First-principles data

monoclinic Mg3V2F10 (space group #12), temperature: 300 by Boltzmann equation in PET-OMat, on a structure that the potential relaxed and DFT didn't -> coherence fraction κC/κL at 300 K (MLIP, BTE) 6.73 %, 4-phonon scattering normalised by total scattering for heat-transporting modes at 300 K (phonon Boltzmann equation, MLFF) 8.3 %, Λ50 at 300 K (phonon BTE, MLIP) 15.5 nm, κL along a at 300 K (MLIP, BTE) 6.04 W m⁻¹ K⁻¹, κL along b at 300 K (BTE, MLIP) 14.76 W m⁻¹ K⁻¹, lattice thermal conductivity along the c axis at 300 K (BTE, MLIP) 6.44 W m⁻¹ K⁻¹
tetragonal CuBe2AlSe4 (space group #121), temperature: 300, grain: 20 by Boltzmann equation in PET-MAD, on a structure that the potential relaxed and DFT didn't -> coherence fraction κC/κL at 300 K (MLIP, BTE) 0.74 %, 4-phonon scattering normalised by total scattering for heat-transporting modes at 300 K (phonon Boltzmann equation, MLFF) 12.1 %, Λ50 at 300 K (phonon BTE, MLIP) 178.8 nm, κL along a at 300 K (MLIP, BTE) 12.64 W m⁻¹ K⁻¹, κL along b at 300 K (BTE, MLIP) 12.64 W m⁻¹ K⁻¹, lattice thermal conductivity along the c axis at 300 K (BTE, MLIP) 11.52 W m⁻¹ K⁻¹
TlLa2NbMo2O12 (space group C2/c), temperature: 300 by Boltzmann equation in PET-MAD, on a structure that the potential relaxed and DFT didn't -> coherence fraction κC/κL at 300 K (MLIP, BTE) 28.51 %, 4-phonon scattering normalised by total scattering for heat-transporting modes at 300 K (phonon Boltzmann equation, MLFF) 9.0 %, Λ50 at 300 K (phonon BTE, MLIP) 10.7 nm, κL along a at 300 K (MLIP, BTE) 1.69 W m⁻¹ K⁻¹, κL along b at 300 K (BTE, MLIP) 1.37 W m⁻¹ K⁻¹, lattice thermal conductivity along the c axis at 300 K (BTE, MLIP) 1.33 W m⁻¹ K⁻¹
LiFe4InO8 (space group F-43m), temperature: 300, grain: 50 by Boltzmann equation in PET-OMat, on a structure that the potential relaxed and DFT didn't -> coherence fraction κC/κL at 300 K (MLIP, BTE) 4.83 %, 4-phonon scattering normalised by total scattering for heat-transporting modes at 300 K (phonon Boltzmann equation, MLFF) 3.5 %, Λ50 at 300 K (phonon BTE, MLIP) 81.8 nm, κL along a at 300 K (MLIP, BTE) 11.08 W m⁻¹ K⁻¹, κL along b at 300 K (BTE, MLIP) 11.08 W m⁻¹ K⁻¹, lattice thermal conductivity along the c axis at 300 K (BTE, MLIP) 11.08 W m⁻¹ K⁻¹
tetragonal Na3Mg5V2O7F3 (space group #123), temperature: 300 by Boltzmann equation in PET-OMat, on a structure that the potential relaxed and DFT didn't -> coherence fraction κC/κL at 300 K (MLIP, BTE) 10.21 %, 4-phonon scattering normalised by total scattering for heat-transporting modes at 300 K (phonon Boltzmann equation, MLFF) 13.5 %, Λ50 at 300 K (phonon BTE, MLIP) 8.9 nm, κL along a at 300 K (MLIP, BTE) 9.49 W m⁻¹ K⁻¹, κL along b at 300 K (BTE, MLIP) 9.49 W m⁻¹ K⁻¹, lattice thermal conductivity along the c axis at 300 K (BTE, MLIP) 3.29 W m⁻¹ K⁻¹
triclinic Sr2PbSi3O9 (space group #2), temperature: 300 by Boltzmann equation in PET-MAD, on a structure that the potential relaxed and DFT didn't -> coherence fraction κC/κL at 300 K (MLIP, BTE) 20.98 %, 4-phonon scattering normalised by total scattering for heat-transporting modes at 300 K (phonon Boltzmann equation, MLFF) 6.2 %, Λ50 at 300 K (phonon BTE, MLIP) 12.7 nm, κL along a at 300 K (MLIP, BTE) 1.64 W m⁻¹ K⁻¹, κL along b at 300 K (BTE, MLIP) 1.08 W m⁻¹ K⁻¹, lattice thermal conductivity along the c axis at 300 K (BTE, MLIP) 1.30 W m⁻¹ K⁻¹
GaAlO3 (space group R-3), temperature: 300 by Boltzmann equation in PET-MAD, on a structure that the potential relaxed and DFT didn't -> coherence fraction κC/κL at 300 K (MLIP, BTE) 3.13 %, 4-phonon scattering normalised by total scattering for heat-transporting modes at 300 K (phonon Boltzmann equation, MLFF) 3.6 %, Λ50 at 300 K (phonon BTE, MLIP) 51.7 nm, κL along a at 300 K (MLIP, BTE) 14.37 W m⁻¹ K⁻¹, κL along b at 300 K (BTE, MLIP) 14.37 W m⁻¹ K⁻¹, lattice thermal conductivity along the c axis at 300 K (BTE, MLIP) 16.75 W m⁻¹ K⁻¹
trigonal SnS2 (space group #164), temperature: 300 by Boltzmann equation in PET-MAD, on a structure that the potential relaxed and DFT didn't -> coherence fraction κC/κL at 300 K (MLIP, BTE) 1.00 %, 4-phonon scattering normalised by total scattering for heat-transporting modes at 300 K (phonon Boltzmann equation, MLFF) 4.0 %, Λ50 at 300 K (phonon BTE, MLIP) 48.6 nm, κL along a at 300 K (MLIP, BTE) 14.88 W m⁻¹ K⁻¹, κL along b at 300 K (BTE, MLIP) 14.88 W m⁻¹ K⁻¹, lattice thermal conductivity along the c axis at 300 K (BTE, MLIP) 0.41 W m⁻¹ K⁻¹
kesterite Cu2ZnSnS4, temperature: 300 by Boltzmann equation in PET-MAD, on a structure that the potential relaxed and DFT didn't -> coherence fraction κC/κL at 300 K (MLIP, BTE) 2.30 %, 4-phonon scattering normalised by total scattering for heat-transporting modes at 300 K (phonon Boltzmann equation, MLFF) 19.9 %, Λ50 at 300 K (phonon BTE, MLIP) 155.2 nm, κL along a at 300 K (MLIP, BTE) 6.49 W m⁻¹ K⁻¹, κL along b at 300 K (BTE, MLIP) 6.49 W m⁻¹ K⁻¹, lattice thermal conductivity along the c axis at 300 K (BTE, MLIP) 6.84 W m⁻¹ K⁻¹; vs experiment: thermal conductivity 5.1 W/(m K) (single crystal, 295 K, 3-omega method)
rhombohedral YNiSb (space group #160), temperature: 300 by Boltzmann equation in PET-MAD, on a structure that the potential relaxed and DFT didn't -> coherence fraction κC/κL at 300 K (MLIP, BTE) 6.43 %, 4-phonon scattering normalised by total scattering for heat-transporting modes at 300 K (phonon Boltzmann equation, MLFF) 8.4 %, Λ50 at 300 K (phonon BTE, MLIP) 16.2 nm, κL along a at 300 K (MLIP, BTE) 3.61 W m⁻¹ K⁻¹, κL along b at 300 K (BTE, MLIP) 3.61 W m⁻¹ K⁻¹, lattice thermal conductivity along the c axis at 300 K (BTE, MLIP) 3.42 W m⁻¹ K⁻¹; vs experiment: YNiSb (F-43m): thermal conductivity 2.3 W/(m K) (300 K, lattice part)
orthorhombic Be2SiO4 (space group #31), temperature: 300 by Boltzmann equation in PET-MAD, on a structure that the potential relaxed and DFT didn't -> coherence fraction κC/κL at 300 K (MLIP, BTE) 0.00 %, 4-phonon scattering normalised by total scattering for heat-transporting modes at 300 K (phonon Boltzmann equation, MLFF) 2.0 %, Λ50 at 300 K (phonon BTE, MLIP) 130.3 nm, κL along a at 300 K (MLIP, BTE) 59.55 W m⁻¹ K⁻¹, κL along b at 300 K (BTE, MLIP) 76.25 W m⁻¹ K⁻¹, lattice thermal conductivity along the c axis at 300 K (BTE, MLIP) 91.93 W m⁻¹ K⁻¹